{"compound": "Br1 Cs1 Hg1 I2", "space_group": "No. 55", "method": "DFT-HSE06", "calculated direct band gap [eV]": 1.71}
{"compound": "Cl7 Hg2 Nb1", "space_group": "No. 8", "method": "DFT-HSE06", "calculated energy band gap [eV]": 2.01}
{"compound": "B1 N2 Nb1 Sc2", "space_group": "No. 63", "method": "the learned potential PET-MAD, at its own relaxed structure and not DFT's", "mean atomic volume of the MLFF-optimized structure [Å^3/atom]": 11.44, "MLFF-predicted E_form after MLFF relaxation [eV per atom]": -1.694, "machine-learned force field energy above the hull of competing phases at MLFF-optimised geometries [meV per atom]": 64}
{"compound": "CsCl-type ScPt", "system": "spin polarization neglected", "method": "DFT-r2SCAN", "crystallographic density D_x [g/cm3]": 11.25, "cohesive energy of the solid [eV per atom]": 6.16, "density of states at the Fermi level [per eV per atom]": 0.543}
{"compound": "LiZnPS4", "space_group": "I-4", "method": "PET-OMat-S (machine-learned potential)", "ΔE_f [eV per atom]": -0.68}
{"compound": "Bi1 Ga1 Se2 Te1", "space_group": "No. 8", "method": "HSE06+D3(BJ)", "calculated E_g^dir [eV]": 1.215}
{"compound": "S1 Se1 W1", "space_group": "No. 164", "system": "ultrathin sheet, 4L", "method": "optB88-vdW", "valence band maximum below the vacuum level [eV]": 5.31}
{"compound": "moschelite (mercury(I) iodide)", "space_group": "No. 139", "method": "PBEsol+D3(BJ)", "remark": "doubtful: it relaxed to a cell whose proportions differ from the given one's by over 8%", "mean atomic volume [Å^3/atom]": 28.8, "experiment": "volume 34.92 Å³/atom (150 K, diffraction)"}